Bi₃SbTe₆ (No. 6), 2D sheet, 1 layer by PBE+D3(BJ) -> cleaving energy 0.44 J/m^2
LiBaF3 (P63/mmc) by r²SCAN -> formation energy -3.77 eV/atom
hexagonal close-packed Re, +2.4% biaxial strain in the (0001) plane, other dimensions held by PBE -> electronic density of states near the Fermi level (within about 0.2 eV) 0.920 states/eV per atom, Fermi velocity averaged over the Fermi surface 4.386 10⁵ m/s, elastic strain energy 43.40 meV atom⁻¹, average of the two in-plane principal stresses (tension taken as positive) 18.06 GPa
Cu3AgI4 (P-43m) by PBE -> formation energy -0.27 eV/atom
Sb₂Se₂Te (No. 160), 2D sheet, 1 layer by PBE+D3(BJ) -> cleaving energy 0.46 J/m^2
Sn₂Ni₃Gd (No. 191) by r²SCAN -> mass density 9.05 g/cc, energy above the lowest-energy combination of other phases 118 meV atom⁻¹, cohesive energy (E_coh) 4.39 eV/atom, N(EF) 0.77 per eV per atom
BiSb₃Se₂Te₄ (No. 8), 2D sheet, 3 layers by MACE-MPA-0+D3(BJ) (machine-learned potential) -> cleaving energy 0.44 J/m^2
SrZn2N2 (Pnma) by r²SCAN -> formation energy -0.39 eV/atom
ScCaNaBr₆ (No. 149) by r2SCAN+rVV10 -> cell volume per atom 30.3 Å³/atom
Be₂Ta₂Si (No. 63) by r2SCAN+rVV10 -> mass density 10.66 g/cc, energy above the lowest-energy combination of other phases 92 meV atom⁻¹, cohesive energy (E_coh) 6.28 eV/atom, N(EF) 0.18 per eV per atom
rock-salt AgBr (No. 225), at 4 GPa by r²SCAN -> calculated lowest direct bandgap 3.464 eV; vs experiment: AgBr (phase not stated) at ambient pressure: smallest direct gap 4.44 eV (4.2 K, exciton peak plus binding energy, optical absorption)
HfSe₃ (No. 11) by r2SCAN+D3 -> cell volume per atom 23.6 Å³/atom
Ir₂Ca₅Ge (No. 140) by r²SCAN -> site magnetic moment (max.) 0.06 μB, μ0M 0.01 T, magnitude of the spin polarisation of the Fermi-level density of states 50 %, energy change from FM to the most stable non-FM ordering 2 meV per magnetic atom
Mo₂VTiO₆ (No. 146) by r2SCAN+U+rVV10 -> mass density 5.74 g/cc
V₄LiO₄F (No. 11) by r2SCAN+U -> net magnetic moment μ 0.00 μB per atom
rock-salt PbTe (Fm-3m), (001) surface, 16.1 Å film by HSE06@PBE -> calculated electronic band gap 1.10 eV; vs experiment: bulk PbTe (Fm-3m): band gap 0.29 eV (powder, diffuse reflectance)
Mn₂Ag₃Sb₃O₁₂ (No. 146) by r2SCAN+U -> mass density 6.42 g/cc, energy above the lowest-energy combination of other phases 64 meV atom⁻¹
2H-TaTe₂ (No. 194), no spin by r2SCAN+rVV10 -> mass density 8.92 g/cc, N(EF) 0.92 per eV per atom; vs experiment: TaTe2 (phase not stated): density 9.4 g/cm³ (monoclinic)
ReLiO₄ (No. 82) by optB86b-vdW -> net magnetic moment μ 0.00 μB per atom
SnPdAuIn (No. 156) by PBEsol -> bulk modulus K 106 GPa
ordered In₀.₅Al₀.₅P₀.₅Sb₀.₅ (No. 25), neutral Sb vacancy, 32-atom cell by WC -> calculated HOMO-LUMO energy gap ΔEHL 0.000 eV
geikielite (TiMgO₃), at 7.5 GPa by PBEsol (remark: without LO-TO splitting) -> highest phonon wavenumber at q = 0 (without LO–TO splitting) 730 1/cm; vs experiment: TiMgO3 (R-3) at ambient pressure: highest zone-centre phonon 714 cm⁻¹ (powder, 293 K, Raman spectroscopy)
C15 Mn₂Zr by PBE -> net magnetic moment μ 0.50 μB per atom
Cs2ReCl6 (Fm-3m) by r2SCAN+rVV10 -> net magnetic moment μ 0.00 μB per atom
Bi₃CuBa (No. 221) by r2SCAN+rVV10 -> cell volume per atom 31.0 Å³/atom
(110) Ru₄LaB₄ surface (No. 86) by PBE -> surface energy 2.04 J/m^2
AuLi₃S₂ (No. 72) by r2SCAN+rVV10 -> effective mass of electrons 0.42 m0
γ-GaSe (R3m), sheet, 2 layers by SevenNet-0+D3(BJ) (machine-learned potential) -> cleaving energy 0.32 J/m^2
ilmenite-type NaNbO3 (R-3) by r²SCAN -> formation energy -2.74 eV/atom; vs experiment: NaNbO3 (Pbcm): formation enthalpy -1315.9 kJ/mol (298 K)
Ac₂GeTe₇ (No. 35) by r2SCAN+D4, from the optical spectrum -> Drude plasma frequency 4.86 eV
BiAgCa (No. 194) by r²SCAN -> G-modulus 21 GPa, E 55 GPa
BaBr₂O₆ (No. 15) by HSE06 -> calculated minimum direct energy gap 6.03 eV